HfO₄Si [P4̄2₁m] by DFT-PBE => density 7.284 g/cm³, mean distance to the nearest neighbour 1.847 Å, lattice constant a 4.535 Å, lattice constant c 5.997 Å, mean distance from the Hf site to its 6 nearest neighbours 2.072 Å; vs measured: HfO4Si (zircon type (hafnon), I41/amd): density = 6.97 g/cm³ (synthetic)
Al₂TaW [P4/mmm] by DFT (r2SCAN) => resistivity times mean free path, ρλ (in the basal plane) 8.056 10⁻¹⁶ Ω m², resistivity times mean free path, ρλ (along c) 9.845 10⁻¹⁶ Ω m²
Mg₂Si₂Y [P4/mmm] by DFT (LDA) => density 3.36 g/cm³, states at Fermi level 0.31 per eV per atom
BaPt₂Sr [P6̄m2] by r2SCAN+rVV10 => density 8.96 g/cm³, energy above competing phases 16 meV/atom, cohesive energy 4.94 eV/atom, states at Fermi level 0.23 per eV per atom
zinc-blende BeSe [F-43m], at 20 GPa by MACE-MPA-0+D3(BJ) (machine-learned potential) (remark: without LO-TO splitting) => highest zone-center phonon frequency 590 cm-1; vs measured: BeSe (F-43m): highest zone-centre phonon = 501 cm⁻¹ (film, Raman scattering)
layered CoLiO₂ by DFT-PBEsol => lattice constant a 2.815 Å, lattice constant c 13.82 Å, density 5.143 g/cm³, mean distance to the nearest neighbour 1.952 Å, mean distance from Li to its 6 nearest neighbours 2.083 Å; vs measured: a = 2.818, c = 14.066 Å (diffraction), density = 5.1 g/cm³ (α-NaFeO2 type, theoretical (X-ray) density)
Ir₃LaSiY [R3̄m] by DFT (r2SCAN) => volume 18.0 Å³/atom
α-GeTe [R3m], -1% biaxial strain in the (0001) plane by DFT-PBEsol (remark: doubtful: the gap is so narrow that the bands may be inverted) => mean electron effective mass 0.08 m_e
BiMnO3 [Cc] by r2SCAN+U+rVV10 => density 8.47 g/cm³, states at Fermi level 0.082 per eV per atom; vs measured: BiMnO3 (perovskite): density = 8.43 g/cm³ (from unit-cell volume)
K₄O₂₀SbV₇ [Pm] by r2SCAN+U => density 3.37 g/cm³, energy above competing phases 56 meV/atom
WIr2Cu [P4/mmm] by DFT (r2SCAN) => lowest optical phonon at the zone centre (negative if imaginary) 103.7 cm⁻¹
Ag₃K₂Mn₃Te₆ [Imm2] by r2SCAN+rVV10 => density 5.14 g/cm³, energy above competing phases 43 meV/atom, cohesive energy 3.18 eV/atom, states at Fermi level 0.22 per eV per atom
Al₂CoRu [P4/mmm] by PET-OMAD-S (machine-learned potential) => bulk modulus 191 GPa
NiSe₂Zr [P2₁/m] by DFT (r2SCAN) => net magnetic moment 0.00 μB/atom
B₆La [Pm3̄m] by DFT (r2SCAN) => phonon-limited resistivity at 300 K 7.2 μΩ cm; vs measured: resistivity = 15 μΩ cm (300 K)
Al₃As₄Ga [P4̄m2] by DFT (LDA) (remark: doubtful) => mean electron effective mass 0.32 m_e